Calculated properties

FeBr₂ [Pnnm, orthorhombic] by r2SCAN+U+rVV10 -> ρ 4.82 g/cm³, formation energy ΔEcp relative to the most competing phases 45 meV per atom [experimental value: FeBr2 (C6, P-3m1): density = 4.636 g/cm³]
tetragonal GeO₂ by LAK -> computed minimum direct band gap 2.707 eV [experimental value: optical gap = 5.35 eV (rutile, direct-allowed transition)]
LiCu2VSe4 [P-42m] by r2SCAN+rVV10 -> ρ 4.52 g/cm³, formation energy ΔEcp relative to the most competing phases 20 meV per atom, E_coh 3.92 eV/atom
VO [C2/m, monoclinic], double counting: following, kelvin: 600 by PBEsol+DMFT at 600 K, paramagnetic -> band gap of the paramagnetic state from DMFT 0.0 eV, DMFT mass renormalization 4.0, Sommerfeld parameter γ per f.u. in dynamical mean-field theory (DMFT) 25.2 mJ/(mol K²), largest screened local moment along one axis from paramagnetic DMFT 1.7 μ_B, maximum root-mean-square z component of the instantaneous local moment in DMFT 2.30 μ_B
zinc-blende BeS [F4̄3m, cubic] by DFT-PBEsol -> atomic volume 14.2 Å3/atom
KCrP₂S₇ [C2, monoclinic] by r2SCAN+rVV10 -> maximum spin magnetic moment on a single atom 2.718 μ_B
ZrVGe2 [P4/mmm] by SevenNet-l3i5 (machine-learned potential) -> lowest optical phonon frequency at Γ (imaginary shown as negative) -75.95 cm-1
Tl₂CuCoCl₆ [Cmc2₁, orthorhombic] by r2SCAN+U+rVV10 -> ρ 5.43 g/cm³, formation energy ΔEcp relative to the most competing phases 24 meV per atom
Pb2OSe [P4/nmm] by r2SCAN+rVV10 -> formation enthalpy -0.88 eV/atom
BaGa2Al2 [I4/mmm] by DFT-r2SCAN -> net magnetization 0.00 μB per atom
Hg₃In₂Se₆ [Cm, monoclinic] by DFT-HSE06 -> computed smallest direct gap 0.81 eV
ordered Ta₀.₅Nb₀.₅C [P6̄m2, hexagonal] by MACE-MPA-0 (machine-learned potential) -> atomic volume 11.7 Å3/atom
C [Fd-3m], at 9 GPa by DFT-r2SCAN -> atomic volume 5.5 Å3/atom [experimental value: C (Fd-3m) at ambient pressure: volume = 5.67 Å³/atom (303 K, diffraction)]
rock-salt BaTe [Fm3̄m, cubic], (001)-plane biaxial strain: +2% by GW (G₀W₀@PBEsol) -> computed minimum direct band gap 2.880 eV
LaAc₃Ni₂Pd₂ [Pmm2, orthorhombic] by DFT-PBEsol -> logarithmic average phonon frequency ω_log 7.6 meV, λL (clean limit) 57 nm, ξ_clean 963 nm, λ⟨ω²⟩ 39 meV²
Li₂Zn₂Mo₃N₆ [P3m1, trigonal] by DFT-PBEsol -> net magnetization 0.00 μB per atom
fluorite-type LuH₂ by rSCAN -> computed band-gap energy 0.00 eV [experimental value: band gap = 0 eV (a metal, no gap)]
Nb₂RuH₂ [I4/mmm, tetragonal] by DFT-r2SCAN -> ρ 9.02 g/cm³, E_coh 4.98 eV/atom, total DOS at the Fermi energy 0.72 per eV per atom
α-Sn [Fd3̄m, cubic], +2% [111] uniaxial strain by DFT-r2SCAN -> atomic volume 35.8 Å3/atom [experimental value: unstrained Sn (Fd-3m): volume = 34.19 Å³/atom (diffraction)]
Ag₂PdSn [P3m1, trigonal] by DFT-r2SCAN (remark: doubtful) -> mean density of states in a window of roughly ±0.2 eV centred on EF 0.359 states/eV per atom
orthorhombic CsSnBr₃ by r2SCAN+rVV10 -> energy of decomposition with release of solid Br 1.33 eV per Br atom, weight loss as bromine in the first decomposition step 24.4 %
RuPdSi2 [P4/mmm] by DFT-PBE -> computed band-gap energy 0.00 eV
Cu₂Mn₂GeS₅ [C2, monoclinic] by DFT-r2SCAN -> ρ 4.03 g/cm³, E_coh 3.97 eV/atom
berndtite (SnS₂) [P3̄m1, trigonal] by PET-OMat-S+D3(BJ) (machine-learned potential) -> lowest optical phonon frequency at Γ (imaginary shown as negative) 199.8 cm-1
LaIr3PtBe4 [P4/nmm] by DFT-r2SCAN -> net magnetization 0.00 μB per atom
NbCoPt₂ [I4/mmm, tetragonal], double counting: fixed, kelvin: 600 by PBEsol+DMFT at 600 K with a fixed double counting, paramagnetic -> band gap of the paramagnetic state from DMFT 0.0 eV, DMFT mass renormalization 1.9, Sommerfeld parameter γ per f.u. in dynamical mean-field theory (DMFT) 19.7 mJ/(mol K²), largest screened local moment along one axis from paramagnetic DMFT 0.8 μ_B, maximum root-mean-square z component of the instantaneous local moment in DMFT 1.71 μ_B
Rb [Im3̄m, cubic] by DFT-PBEsol -> dimensionless electron–phonon coupling λel-ph 0.165, electron mean free path at room temperature 19.05 nm
CoU₂O₆ [Immm, orthorhombic] by r2SCAN+U -> ρ 9.56 g/cm³, formation energy ΔEcp relative to the most competing phases 82 meV per atom
ZnSe by DFT-PBEsol -> atomic volume 22.4 Å3/atom [experimental value: volume = 22.76 Å³/atom (diffraction)]
TiBr3 [Pm-3m] by rev-vdW-DF2 -> formation enthalpy -0.99 eV/atom [experimental value: TiBr3 (phase not stated): formation enthalpy = -548.5 kJ/mol (298 K)]
AcSn₂Br₇ [Pmn2₁, orthorhombic] by DFT-HSE06 -> computed band-gap energy 3.23 eV
Ga₂SnSiS₆ [P1, triclinic] by r2SCAN+rVV10 -> net magnetization 0.00 μB per atom